compound  symmetry  case  measured  functional  remark  result
Sr2CeTi2O7  I4/mmm  -  -  r²SCAN+U  -  EFG tensor eigenvalue Vzz for Sr -5.15 ×10²¹ V/m²; strontium electric field gradient (EFG) asymmetry parameter 0.05; magnitude of CQ(Sr) 38.0 MHz; highest-frequency Sr NQR line 6.33 MHz; EFG tensor eigenvalue Vzz for Ti 2.66 ×10²¹ V/m²; titanium electric field gradient (EFG) asymmetry parameter 0.41
La3Fe4Ga4  I-43m  -  -  r2SCAN  -  maximum spin moment within an atomic sphere 2.78 μ_B; energy change from the most favourable altermagnetic order to the most favourable competing order -111 meV per magnetic atom
chalcopyrite AgInS2  I-42d  -  -  r2SCAN  -  S rms vibrational amplitude per axis at 0 K 5.5 pm; S rms vibrational amplitude per axis at 300 K 13.0 pm; Ag rms vibrational amplitude per axis at 0 K 5.8 pm; Ag rms vibrational amplitude per axis at 300 K 19.3 pm; In rms vibrational amplitude per axis at 0 K 4.3 pm; In rms vibrational amplitude per axis at 300 K 12.3 pm
Be2C3  Pnnm  -  -  AK13  -  calculated minimum direct band gap 2.643 eV
Ca2Hf7O16  R-3  -  -  r2SCAN  -  maximum polar LO phonon wavenumber 745 cm-1
amorphous hafnium niobium lanthanum oxide (Hf0.73Nb0.17La0.1O2.035)  -  -  -  r²SCAN+rVV10  a learned potential made the glass; this method failed its lab check; its conductivities tend to be low  Allen-Feldman thermal conductivity at 300 K 0.808 W/(m K); thermal diffusivity α at 300 K 0.329 mm²/s
Si(100)–Cu2As interface  -  -  -  r2SCAN  -  interfacial energy per unit area (γ_int) 0.08 J/m2
Bi2MgTe4  R-3m  -  -  HSE06  -  calculated minimum direct band gap 1.36 eV; bandgap calculated with spin–orbit coupling (SOC) 0.37 eV
crystalline Ti3MoN4/a-Al2O3 interface  -  -  -  r²SCAN with HSE06 band edges  a learned potential made the glass; doubtful  ΦBp 4.874 eV
V3Mo3Ru  P21/m  -  -  r2SCAN  -  3d-projected electron count per V site in the occupied bands 3.9; DOS-weighted average of E − EF over occupied V 3d states -1.97 eV; 4d-projected electron count per Mo site in the occupied bands 5.3; DOS-weighted average of E − EF over occupied Mo 4d states -2.81 eV; 4d-projected electron count per Ru site in the occupied bands 7.2; DOS-weighted average of E − EF over occupied Ru 4d states -3.37 eV
SrNiF6  R-3  -  -  r²SCAN+U  -  magnitude of CQ(Ni) 1.04 MHz; highest-frequency Ni NQR line 0.519 MHz; EFG tensor eigenvalue Vzz for F 21.6 ×10²¹ V/m²; fluorine electric field gradient (EFG) asymmetry parameter 0.10
ordered RhGe0.75Si0.25  Pm  -  -  r2SCAN  -  average net Bader charge per Rh atom -0.50 e; average net Bader charge per Ge atom 0.41 e; average net Bader charge per Si atom 0.80 e
MoPt7  P-6m2  -  -  PBEsol+SOC  -  density of states within about 0.2 eV of the Fermi energy 1.195 states/eV per atom
EuC2  C2/c  -  EuC2 (I4/mmm): saturation moment per atom = 2.333 μB (magnetization)  rMS-RPBEl  -  net magnetization 2.28 Bohr magnetons per atom
bixbyite In2O3  -  Zn_In-C_O  -  r2SCAN  the host may rearrange around C_O(+4)  pair binding energy for (C_O-Zn_In) (q = +3) formed from C_O (q = +4) + Zn_In (q = -1) (isolated defects minus complex) 2.77 eV
MnSc2TeO8  Cmmm  -  -  r²SCAN+U  -  B/G 1.90; longitudinal speed of sound 8.06 km/s; sound velocity vT (shear mode) 4.48 km/s; mean sound velocity vm 4.99 km/s; Debye characteristic temperature 663 K; lower limit of lattice thermal conductivity 1.9 W/(m K)
Mg4NiPd2  R-3m  -  -  r2SCAN  -  density of states at the Fermi level 0.43 per eV per atom
orthorhombic CaHfO3  Pnma  at 300 K  -  r2SCAN  -  median MFP of heat-carrying phonons 30 nm; median vg (heat carriers) 3.1 km/s; median τ of heat-carrying phonons 9.4 ps
CsCdRuCl6  C2  -  -  r²SCAN+rVV10  -  hole effective density of states (Nv) at 300 K 6.7e+20 cm^-3; splitting between the top valence band and the next same-spin band 0.00 eV; separation of the valence-band edges of the two spin channels 0.35 eV
Pnma NiGe(001) on P63/mmc WSe2(0001)  -  -  -  r²SCAN+rVV10 with HSE06 band edges  this method failed a lab check: a barrier's change between two metals on one substrate  ΦBn 0.57 eV; ΦBp 0.85 eV
stannite-type CuZn2InS4  -  -  -  r2SCAN  -  binding energy Eb of the Frohlich hole polaron 33 meV; large-polaron binding energy for electrons 14 meV
Mo4C3  R3m  -  -  PET-OMat-S (machine-learned potential)  -  lowest ω_opt(Γ) (< 0 if imaginary) 71.55 cm-1
face-centered cubic Ac  -  -  -  r2SCAN  -  interband contribution to ε2 at 0.5 eV 38; interband contribution to ε2 at 0.75 eV 59; interband contribution to ε2 at 1 eV 53; interband contribution to ε2 at 1.25 eV 43; interband contribution to ε2 at 1.5 eV 24; interband contribution to ε2 at 2 eV 15
ZnO  P63mc  diffusion of interstitial Si, wurtzite, net charge +4  -  HSE06  -  migration energy for two-dimensional diffusion in the (0 0 1) plane 2.38 eV
Zn(IO3)2  P21  -  -  r2SCAN  -  energy spacing of the two uppermost valence bands 0.02 eV
rock-salt NpBi  -  -  ordered moment = 2.42 μB (for Np)  optB88-vdW  -  maximum local spin moment 3.876 μ_B
Ni3Pt2Au  P4/mmm  -  -  r²SCAN + SOC  -  μ₀M_spin 0.48 T
CePt2Si2  P4/nmm  -  -  r2SCAN  -  3p-projected electron count per Si site in the occupied bands 2.8; DOS-weighted average of E − EF over occupied Si 3p states -4.01 eV
Pt3SeS3Te2  P3m1  -  -  r²SCAN+D3(BJ)  -  a 3.758 Å; c lattice constant 15.08 Å
TlCaRhI6  P312  -  -  r2SCAN  -  electron band mass 0.82 m₀
SiGe(100)–TiPt8 interface  -  -  -  r²SCAN with HSE06 band edges  this method failed its lab check  ΦBn 0.92 eV; ΦBp 0.11 eV
Ba2Pd4BiSb3  P-4m2  -  -  r²SCAN+rVV10  -  orbital-resolved DOS at EF for Ba 5d (eV⁻¹ per Ba atom) 0.43; orbital-resolved DOS at EF for Pd 4d (eV⁻¹ per Pd atom) 0.30; orbital-resolved DOS at EF for Bi 6s (eV⁻¹ per Bi atom) 0.030; orbital-resolved DOS at EF for Bi 6p (eV⁻¹ per Bi atom) 0.46; orbital-resolved DOS at EF for Sb 5s (eV⁻¹ per Sb atom) 0.043; orbital-resolved DOS at EF for Sb 5p (eV⁻¹ per Sb atom) 0.55